First-principles data

| formula | symmetry | case | theory | remark | E<sub>form</sub> [eV/atom] | lab value |
|---|---|---|---|---|---|---|
| Hg<sub>2</sub>La | P6/mmm, No. 191 | - | PET-OMAD-S (machine-learned potential) | doubtful: it relaxed to a cell whose proportions differ from the given one's by over 8% | -0.63 | - |
| Ba<sub>2</sub>Se<sub>4</sub>SrY | P2/m, No. 10 | - | r2SCAN+rVV10 | - | -2.28 | - |
| Mg4Pd15Zn | P4/mmm | - | r2SCAN | - | -0.43 | - |
| Al<sub>2</sub>Ga<sub>3</sub>InLi<sub>2</sub>Mg<sub>4</sub>Te<sub>10</sub> | P2, No. 3 | - | r2SCAN+rVV10 | - | -0.72 | - |
| Ag<sub>2</sub>AlInSe<sub>4</sub> | I-4, No. 82 | - | PET-OMAD-S+D3(BJ) (machine-learned potential) | - | -0.38 | - |
| AsCl<sub>5</sub>Ni<sub>2</sub>Sr<sub>6</sub> | I4/mmm, No. 139 | - | r2SCAN+rVV10 | - | -1.47 | - |
| FeHfNS<sub>2</sub> | P3m1, No. 156 | - | r2SCAN+rVV10 | - | -1.22 | - |
| MgNiCm2O6 | R-3 | - | r2SCAN+U | - | -2.69 | - |
| SbI5F6 | P-1 | - | r2SCAN+rVV10 | - | -1.45 | - |
| BaSnTe<sub>4</sub>Tl<sub>2</sub> | I-42m, No. 121 | - | r2SCAN | - | -0.77 | - |
| Cs4VCl6 | P4/mnc | - | r2SCAN+U+rVV10 | - | -2.08 | - |
| holmium phosphate | I4<sub>1</sub>/amd, No. 141 | - | PBE+D3 | - | -3.10 | formation enthalpy = -1972 kJ/mol (powder, 298.15 K, oxide-melt solution calorimetry) |
| MgPt2In | P4/mmm | - | SOGGA | - | -0.66 | - |
| BaPdSi<sub>2</sub>Sn | I4mm, No. 107 | - | r2SCAN | - | -0.50 | - |
| LuRh<sub>3</sub> | Pm-3m, No. 221 | - | r2SCAN | - | -0.58 | - |
| F<sub>2</sub>InTl | Amm2, No. 38 | - | optB88-vdW | - | -1.89 | - |
| IrSi<sub>2</sub>Y | Immm, No. 71 | - | r2SCAN | - | -1.01 | - |
| Ba<sub>3</sub>CaO<sub>9</sub>Rh<sub>2</sub> | C2/c, No. 15 | - | r2SCAN | - | -2.14 | - |
| SmIrSi3 | I4mm | - | r2SCAN | - | -0.86 | - |
| Au<sub>2</sub>Ba<sub>3</sub>Sr | C2/m, No. 12 | - | r2SCAN+rVV10 | - | -0.51 | - |
| Al<sub>8</sub>La<sub>3</sub>Sc | R3m, No. 160 | - | r2SCAN | - | -0.50 | - |
| In<sub>5</sub>Se<sub>8</sub> | F-43m, No. 216 | - | r2SCAN+rVV10 | - | -0.59 | - |
| GdTa<sub>x</sub>Nb<sub>1−x</sub>O<sub>4</sub> (x = 0.75) | C2/c, No. 15 | disordered solid solution | r2SCAN | - | -3.48 | - |
| La<sub>2</sub>TeTl | Cmcm, No. 63 | - | HSE06 | - | -1.20 | - |